First-principles data

| Crystal | Space group | Method | Remark | Result | measured |
|---|---|---|---|---|---|
| senarmontite (antimony trioxide) | - | rVV10 | - | average volume per atom 18 Å^3/atom | volume = 17.34 Å³/atom (diffraction) |
| orthorhombic InGaN₂(100) [wurtzite (11-20)]/trigonal Mg₃Nb₆O₁₁(0001) stack | - | r2SCAN+rVV10 with HSE06 band edges | - | ΔE_v (film relative to the substrate) -1.35 eV; ΔE_c (film relative to the substrate) -0.93 eV | - |
| film of cubic TiW(100) [bcc (100)] on orthorhombic BiF₃(010) | - | r2SCAN+rVV10 | this method failed a lab check: work of separation | work of interfacial separation 2.19 J/m^2 | - |
| RbNH2SO3 | Pbca | r2SCAN + spin-orbit coupling | - | spin splitting of the valence band 0.00 meV; spin-splitting parameter α of the valence band 0.00 eV Å; magnitude of the conduction-band spin splitting 0.00 meV; CB spin-splitting coefficient α 0.00 eV Å | - |
| potarite (PdHg) | P4/mmm | DFT (r2SCAN) | - | formation energy from the elements -0.2 eV per atom | formation enthalpy = -11.3 kcal/mol |
| Y₂AlSi | Amm2, #38 | MACE-MPA-0 (machine-learned potential) | without LO-TO splitting | top zone-centre optical mode 312 cm^-1 | - |
| BiMn₂Se₄ | Cmcm, #63 | DFT (r2SCAN) | - | bare plasma frequency ω_pl 2.39 eV; square root of the mean-square Fermi velocity 4.12 ×10⁵ m/s; interconnect figure of merit ρλ 38.7 ×10⁻¹⁶ Ω m²; ħω_p,min 1.90 eV; maximum plasma frequency 2.82 eV; ρ_0λ along the best axis 28.5 ×10⁻¹⁶ Ω m² | - |
| KYMnS3 | Cmcm | r2SCAN+rVV10 | - | hole mass along the b-axis 1.9 mₑ; c-axis hole mass m_h,c 4.3 mₑ; m*_h,a 5.4 mₑ | - |